Within an estimate of Ce³⁺'s light (PBEsol ΔSCF and a learned potential's force constants, scaled to measurement), CaSrBa2NaB3N6 (space group C2/m) (site: Sr) is found to have an estimated Ce³⁺ 5d–4f photoluminescence (PL) energy of 2.38 eV.